VASP (PBEsol with hybrid band edges) run on ZnTe:As ([As] = 10^17.5 cm⁻³, growth temperature 450 °C, anion share 0.3) finished: log10 of the holes per cm³ = 17.41, log10 of the compensating charge per cm³ = 13.5, supersaturation = -0.0837 eV
r2SCAN+rVV10 run on CeTh2O6 (space group I4/mmm) finished: net magnetic moment = 0.00 μB per atom
DFT (PBEsol) run on AlB2-type TiB2 (space group P6/mmm), -1% biaxial strain in the (0001) plane finished: strain normal to the (0001) plane = 0.472 %
DFT (r2SCAN) run on MgPt4In4 (space group R-3m) finished: density = 12.50 g/cm³, energy above competing phases = 51 meV/atom, cohesive energy = 4.41 eV/atom, states at Fermi level = 0.37 per eV per atom
DFT (r2SCAN) run on SrCa3N4 (space group Cm) finished: density = 2.93 g/cm³, energy above competing phases = 29 meV/atom, cohesive energy = 4.21 eV/atom
DFT (PBEsol) run on CrMnSb2 (space group No. 58), constrained to the CrMnAs2 lattice finished: mean distance to the nearest neighbour = 2.466 Å, mean distance from the Sb site to its 6 nearest neighbours = 2.471 Å
r2SCAN+rVV10 run on Cs2Nb3O5Cl7 (space group C2/c) finished: bulk modulus = 35 GPa
DFT (PBEsol) run on RbLuS2 (space group R-3m) (remark: without LO-TO splitting) finished: highest zone-center phonon frequency = 280 cm⁻¹
r2SCAN+rVV10 run on NaPaF6 (space group No. 84) finished: density = 5.61 g/cm³, energy above competing phases = -49 meV/atom, cohesive energy = 5.53 eV/atom
revPBE run on HfSiC2 (space group No. 115), constrained to the GeSiC2 lattice finished: density of states within about 0.2 eV of the Fermi level = 0.076 states/eV per atom
DFT (PBEsol) run on B3N2P (space group No. 119) (remark: doubtful) finished: hole mass (harmonic mean over directions) = 0.271 m_e
WC run on AlInN2 (space group No. 166) finished: hole mass (harmonic mean over directions) = 0.682 m_e
SevenNet-l3i5 (machine-learned potential) run on Hf2TaC2N (space group No. 164) finished: lowest optical phonon at the zone centre (negative if imaginary) = 84.22 cm⁻¹
r2SCAN+rVV10 run on HfTiInC (space group No. 186) finished: density = 9.06 g/cm³, energy above competing phases = 22 meV/atom, cohesive energy = 6.30 eV/atom, states at Fermi level = 0.26 per eV per atom
HSEsol run on Ca2ZnN2 (space group I4/mmm), at 16 GPa finished: theoretical smallest direct gap = 2.071 eV [measured: Ca2ZnN2 (crystalline Ca2ZnN2, I4/mmm) at ambient pressure: smallest direct gap = 1.9 eV (powder)]
DFT (r2SCAN) run on HfCo3B (space group No. 221) finished: net magnetic moment = 0.00 μB per atom
DFT (r2SCAN) run on Mn2VO4 (space group No. 12) finished: density = 4.87 g/cm³, cohesive energy = 5.48 eV/atom
SevenNet-0 (machine-learned potential) run on SnHf3O8 (space group No. 71), (001) slab, 6.8 Å thick finished: surface energy = 0.88 J/m²
DFT (PBEsol) run on WMo (space group No. 74), (010) slab, 8.9 Å thick finished: surface energy = 3.35 J/m²
DFT (r2SCAN) run on Li2AuN3 (space group No. 166) finished: density = 6.31 g/cm³, cohesive energy = 3.79 eV/atom, states at Fermi level = 0.309 per eV per atom
DFT (r2SCAN) run on lanthanum iodide (LaI3) (space group No. 225) finished: density = 6.176 g/cm³, mean distance to the nearest neighbour = 3.567 Å, lattice constant a = 8.237 Å, mean distance from the I site to its 8 nearest neighbours = 3.567 Å [measured: LaI3 (Cmcm): density = 5.63 g/cm³]
PET-MAD-S 1.6 (machine-learned potential) run on MgZnSe2 (space group No. 156) finished: shear modulus (Hill average) = 21.58 GPa, Young's modulus (Hill average) = 56.98 GPa, elastic constant C11 = 83.25 GPa, elastic constant C12 = 38.98 GPa, elastic constant C13 = 33.30 GPa, elastic constant C33 = 97.32 GPa
DFT (r2SCAN) run on K2Na(BF4)F2 (space group No. 121) finished: net magnetic moment = 0.00 μB per atom
HSE06+D3 run on PbLa2Se4 (space group No. 122) finished: volume = 25.7 Å³ per atom
r2SCAN+U+rVV10 run on Na3GdMn2O6 (space group No. 12) finished: formation energy = -2.30 eV per atom
VASP (PBEsol with hybrid band edges) run on crystal of GeO2 with gallium doping of 10^15 per cm³, thermally annealed at 1025 °C following 1100 °C growth at anion share 1 under hydrogen at 10^0 bar (remark: hydrogen from H2 or its compound with the anion, whichever gives it the lower chemical potential) finished: acceptor level = 0.178 eV
DFT (r2SCAN) run on PtInGa (space group F-43m) finished: share of sunlight that a flat surface absorbs = 24 %, plasmonic quality −ε1/ε2 at 633 nm = 2.15, reflectance at 633 nm = 80 %, transmittance of daylight through a film 10 nm thick = 51 %, contrast of the reflectance between polarisations at 633 nm = 0 points, mean ε2 of the transitions between bands from 800 to 2500 nm = 21.5
G0W0 from r2SCAN run on antifluorite potassium oxide (space group No. 225), gap: G0W0, wavelength: 589, thickness: 500 finished: theoretical band gap by G0W0 to which the spectrum is moved = 3.69 eV
r2SCAN+rVV10 run on Zr5FeSn2 (space group No. 140) finished: net magnetic moment = 0.15 μB per atom
DFT (PBEsol) run on Rh2Pd (space group P-3m1) finished: formation energy = 0.01 eV per atom
DFT (PBEsol) run on lithium thiogallate (LiGaS2) (space group No. 122), window: 120 400 finished: strongest Raman line between 120 and 400 cm⁻¹ = 279 cm⁻¹, scattering efficiency of the strongest Raman line between 120 and 400 cm⁻¹ = 621.0 10⁻⁹ per cm and steradian, scattering efficiency of all the Raman lines between 120 and 400 cm⁻¹, longitudinal ones aside = 1146.8 10⁻⁹ per cm and steradian, share of the strongest Raman line between 120 and 400 cm⁻¹ in the spectrum's area = 52 %, highest vibration at Γ, without the longitudinal shift = 381 cm⁻¹
DFT (PBEsol) run on ScInN2 (space group No. 166) finished: lattice constant a = 3.246 Å, lattice constant c = 15.54 Å, density = 6.597 g/cm³, mean distance to the nearest neighbour = 2.260 Å